compound & space group & case & method & remark & net magnetic moment μ [μ_B/atom] & experiment \\
\hline
Mn1 Ni2 Rh1 Se8 & #12 & at a pressure of 4 GPa & r2SCAN+rVV10 & not the ground state & 0.23 & - \\
hexagonal iron germanide & #191 & (10$\bar{1}$0) biaxial strain, ε = +1.5% & DFT (LDA) & - & 0.85 & unstrained FeGe (cubic B20, P213): saturation moment per atom = 0.5 μB \\
Al1 Fe2 Ga1 Mn2 Ti2 & #115 & - & DFT-r2SCAN & - & 1.04 & - \\
B8 Cr3 Ti1 & #160 & - & DFT-r2SCAN & - & 0.00 & - \\
Hf3TiN2 & Amm2 & - & DFT-r2SCAN & - & 0.00 & - \\
K2 Li2 S4 U1 & #12 & - & DFT-r2SCAN & - & 0.22 & - \\
Ga2 Pd3 Y1 & #194 & - & DFT-r2SCAN & - & 0.00 & - \\
F6 Ni1 Np1 & #225 & - & r2SCAN+U & - & 0.62 & - \\
F4 In1 Li1 & #60 & - & DFT-HSE06 & - & 0.00 & - \\
O1 S3 Zn4 & #215 & - & DFT-r2SCAN & - & 0.00 & - \\
C2 Cr1 La1 & #38 & parallel spins & PBEsol+SOC & - & 0.29 & - \\
double perovskite Ca2MnReO6 & P21/c & - & DFT-r2SCAN & - & 0.00 & - \\